Formula, Symmetry, Case, measured, Functional, Remark, V/N [A^3/atom]
tantalum monocarbide, Cmcm, -, TaC (Fm-3m): volume = 11.04 Å³/atom (diffraction), PET-MAD-S 1.6 (machine-learned potential), -, 12.3
Ag1 Ni4 Sb1, C2/m, -, -, HSE06, -, 13.0
Br6 Na2 P1 Tl1, R-3, -, -, optPBE-vdW, -, 33.2
Au2 Os2 Th5, Cmce, -, -, r²SCAN, -, 26.3
Mn1 Zn8, I4/mmm, -, -, r²SCAN, -, 14.1
Al3 Ca3 Pd1, C2/m, -, -, r²SCAN, -, 25.0
Ag5Ga3, P-4m2, -, -, r²SCAN, -, 16.9
B7N6P, R3m, -, -, mBEEF, -, 6.5
argentic nitrate, C2/c, -, -, r²SCAN+rVV10, -, 13.6
Fe1 Na1 O6 Pb2, R3, -, -, MACE-MPA-0 (machine-learned potential), -, 13.5
LaAgTiO4, P4/nmm, -, volume = 13.31 Å³/atom (diffraction), r²SCAN, -, 13.3
Ba3 Ir2 Mg1 O9, P-3m1, -, -, r²SCAN, -, 13.2
Ag2 Cr1 F7, C2/c, -, -, r²SCAN+U, -, 12.3
Ba4Bi3O10, I4/mmm, -, -, r²SCAN, -, 17.4
CoIn2, I4/mcm, -, CoIn2 (Fddd): volume = 18.46 Å³/atom (diffraction), SevenNet-0 (machine-learned potential), -, 19.1
Cu1 In3 Nd1, I4mm, -, -, r²SCAN, -, 23.7
O6 Sn1 Te1 Tl2, P-31c, -, -, r²SCAN+rVV10, -, 17.2
wurtzite AlP, P63mc, -0.8% biaxial strain in the (0001) plane, -, PBEsol, -, 20.2
Cu1 Hf1 Sn1, Pnma, -, -, SevenNet-0 (machine-learned potential), -, 18.6
Au5 Pt1, C2/m, external pressure of 8 GPa, -, EAM (force field), -, 16.9
Ge1 Hg2 P4 Si1, I-4, -, -, HSE06, -, 21.7
W2NiAl3, R-3m, -, -, EAM (force field), doubtful: it relaxed to a cell whose proportions differ from the given one's by over 8%, 15.3
As1 Cs3 Te3, P2_13, -, -, r²SCAN+rVV10, -, 48.7
O4 Si1 Sn1, I-4, -, -, HSE06, -, 18.4